{"formula": "RhAsS", "sg": "P213", "xc": "r2SCAN", "Rh RMS displacement per axis at 298 K [Å]": 0.053, "As RMS displacement per axis at 298 K [Å]": 0.057, "S RMS displacement per axis at 298 K [Å]": 0.060}
{"formula": "GaGeTe", "sg": "R-3m", "xc": "r2SCAN+rVV10 shifted to the HSE06 gap", "n(0)": 3.24, "optical dielectric constant": 10.5, "refractive index at a wavelength of 589 nm": 3.71, "long-wavelength birefringence": 0.108, "589 nm birefringence": 0.017, "lowest photon energy with direct absorption coefficient α_dir ≥ 1 μm⁻¹ [eV]": 1.65}
{"formula": "WIr2Co", "sg": "Ama2", "xc": "HSE06", "V/N [Å^3/atom]": 13}
{"formula": "Nb2GeSiSb2(101) surface", "sg": "P-4m2", "case": "terminated by a half-occupied layer of Sb over Ge and, on the other side, terminated by a half-occupied layer of Sb over Sb and Si", "xc": "r2SCAN", "avg. surface energy γs [J/m²]": 1.60, "mean direction-averaged surface stress (tensile positive) [N/m]": 1.9}
{"formula": "PbZrO3 (PZO)", "sg": "P21/c", "xc": "r2SCAN", "V/N [Å^3/atom]": 15, "lab value": "PbZrO3 (Pbam): volume = 14.25 Å³/atom (300 K, diffraction)"}
{"formula": "Ti3Cu4Si4", "sg": "Immm", "xc": "r2SCAN", "Vzz(Cu) [×10²¹ V/m²]": -1.68, "asymmetry parameter η of the Cu EFG tensor": 0.13, "Cu quadrupolar coupling magnitude [MHz]": 8.92, "highest Cu NQR frequency [MHz]": 4.47}
{"formula": "TiCuAl2", "sg": "P4/mmm", "xc": "r2SCAN", "L* (CIELAB colour)": 74, "CIE a*": -4, "b*": 3, "CIELAB chroma C*": 5}
{"formula": "PtTiO4", "sg": "I41md", "xc": "r2SCAN", "V/N [Å^3/atom]": 11}
{"formula": "BaSrPdGa", "sg": "R3m", "xc": "r2SCAN+rVV10", "E_f [eV/atom]": -0.5}
{"formula": "HfP2S6", "sg": "Fdd2", "case": "holes", "xc": "r2SCAN with spin–orbit coupling", "Seebeck coefficient (1e+18 cm⁻³ doping, 600 K) [μV K⁻¹]": 727, "Seebeck coefficient (1e+19 cm⁻³ doping, 600 K) [μV K⁻¹]": 529, "Seebeck coefficient (1e+20 cm⁻³ doping, 600 K) [μV K⁻¹]": 330, "Seebeck coefficient (1e+21 cm⁻³ doping, 600 K) [μV K⁻¹]": 130}
{"formula": "diamond (carbon)", "case": "complex formed by a substitutional O dopant and a substitutional P dopant", "xc": "HSE06", "binding energy for (O_C-P_C)^2+ formed from O_C^+ + P_C^+ (positive if bound) [eV]": -0.32, "binding energy for (O_C-P_C)^+ formed from O_C^0 + P_C^+ (positive if bound) [eV]": 1.12, "binding energy for (O_C-P_C)^0 formed from O_C^- + P_C^+ (positive if bound) [eV]": 3.09, "binding energy for (O_C-P_C)^- formed from O_C^- + P_C^0 (positive if bound) [eV]": 5.28}
{"formula": "YScO4", "sg": "Cm", "xc": "SOGGA", "direction-averaged optical dielectric constant": 4.618, "n∞ (orientational average)": 2.149}
{"formula": "UHICl", "sg": "R3m", "xc": "r2SCAN+rVV10", "V/N [Å^3/atom]": 25}
{"formula": "Sr2Pd5Sb2", "sg": "P4/mmm", "xc": "r2SCAN", "N_4d(EF) of Sr in states/(eV·Sr atom)": 0.30, "N_4d(EF) of Pd in states/(eV·Pd atom)": 0.21, "N_5s(EF) of Sb in states/(eV·Sb atom)": 0.060, "N_5p(EF) of Sb in states/(eV·Sb atom)": 0.47}
{"formula": "KO (potassium peroxide)", "sg": "P42/mnm", "xc": "BLYP", "V/N [Å^3/atom]": 23, "lab value": "KO (Cmce): volume = 19.10 Å³/atom (diffraction)"}
{"formula": "ZnNi2TeO6", "sg": "Pnnm", "xc": "r2SCAN+U", "bulk modulus divided by modulus of rigidity": 2.18, "P-wave velocity VP [km/s]": 6.63, "shear sound velocity [km/s]": 3.54, "vm [km/s]": 3.95, "θD [K]": 531, "amorphous limit of the lattice thermal conductivity [W/(m K)]": 1.6}